Calculated properties

When ZrZnAl2 (space group P4/mmm) is calculated with r²SCAN, harmonic, the ratio of the lowest phonon gap's upper edge to its lower (1 if there is no gap) by r2SCAN is 1, the zero-point energy by r2SCAN is 39.9 meV per atom and the vibrational entropy at 298 K by r2SCAN is 108.0 J/(mol K).
When CuTe (space group F-43m) is calculated with r²SCAN+rVV10, harmonic, the ratio of the lowest phonon gap's upper edge to its lower (1 if there is no gap) by r2SCAN is 1.27, the zero-point energy by r2SCAN is 23.8 meV per atom and the vibrational entropy at 298 K by r2SCAN is 84.0 J/(mol K). As measured, CuTe (Pmmn) has a standard entropy of 85.6 J/(mol K) (at 298 K, from the electromotive force of cells).
When LaIr2Ge2 (space group P4/nmm) (element: Ge) is calculated with r²SCAN, harmonic, the ratio of the lowest phonon gap's upper edge to its lower (1 if there is no gap) by r2SCAN is 1.11, the zero-point energy by r2SCAN is 26.6 meV per atom, the vibrational entropy at 298 K by r2SCAN is 186.5 J/(mol K), the mean frequency of Ge's vibrations by r2SCAN is 191 cm⁻¹, the mean force constant of Ge by r2SCAN is 167 N/m and the root-mean-square displacement of Ge along one axis at 0 K by r2SCAN is 0.038 Å.
When CsCuCdTe2 (space group I-4m2) (element: Cu) is calculated with r²SCAN+rVV10, harmonic, the ratio of the lowest phonon gap's upper edge to its lower (1 if there is no gap) by r2SCAN is 1.27, the zero-point energy by r2SCAN is 14.5 meV per atom, the vibrational entropy at 298 K by r2SCAN is 269.5 J/(mol K), the mean frequency of Cu's vibrations by r2SCAN is 51 cm⁻¹ and the mean force constant of Cu by r2SCAN with dispersion forces is 11 N/m.
We ran r²SCAN, harmonic on BeSiN2 (space group P-4m2) and found that its ratio of the lowest phonon gap's upper edge to its lower (1 if there is no gap) by r2SCAN is 1, its zero-point energy by r2SCAN is 118.6 meV per atom and its vibrational entropy at 298 K by r2SCAN is 27.6 J/(mol K).
When Na4(O2)(OH)2 (space group Cmce) is calculated with r²SCAN+rVV10, harmonic, the ratio of the lowest phonon gap's upper edge to its lower (1 if there is no gap) by r2SCAN is 1.33, the zero-point energy by r2SCAN is 99.2 meV per atom, the vibrational entropy at 298 K by r2SCAN is 212 J/(mol K) and the harmonic heat capacity at 298 K by r2SCAN is 190 J/(mol K).
When YPdAs (space group P-62m) is calculated with r²SCAN, harmonic, the ratio of the lowest phonon gap's upper edge to its lower (1 if there is no gap) by r2SCAN is 1, the zero-point energy by r2SCAN is 24.9 meV per atom and the vibrational entropy at 298 K by r2SCAN is 115.5 J/(mol K).
When MoTc2Ge (space group Fm-3m) (at: X) is calculated with r²SCAN, harmonic, the ratio of the lowest phonon gap's upper edge to its lower (1 if there is no gap) by r2SCAN is 1, the zero-point energy by r2SCAN is 31.4 meV per atom, the vibrational entropy at 298 K by r2SCAN is 130.0 J/(mol K) and the lowest phonon at X (negative if imaginary) by r2SCAN is 58 cm⁻¹.
When RbRa2Ta3O10 (space group Amm2) is calculated with r²SCAN, harmonic, the ratio of the lowest phonon gap's upper edge to its lower (1 if there is no gap) by r2SCAN is 1, the zero-point energy by r2SCAN is 57.2 meV per atom and the vibrational entropy at 298 K by r2SCAN is 387 J/(mol K).
We ran r²SCAN+rVV10, harmonic on Li6HgBi (space group R-3m) and found that its ratio of the lowest phonon gap's upper edge to its lower (1 if there is no gap) by r2SCAN is 1.96, its zero-point energy by r2SCAN is 41.1 meV per atom and its vibrational entropy at 298 K by r2SCAN is 245.6 J/(mol K).
When TlRhSn2S6 (space group C2/m) is calculated with r²SCAN+rVV10, harmonic, the ratio of the lowest phonon gap's upper edge to its lower (1 if there is no gap) by r2SCAN is 1.03, the zero-point energy by r2SCAN is 38.8 meV per atom and the vibrational entropy at 298 K by r2SCAN is 311 J/(mol K).
When LiAlS2 (space group I-42d) is calculated with r²SCAN, harmonic, the ratio of the lowest phonon gap's upper edge to its lower (1 if there is no gap) by r2SCAN is 1.15, the zero-point energy by r2SCAN is 54.3 meV per atom and the vibrational entropy at 298 K by r2SCAN is 88.0 J/(mol K).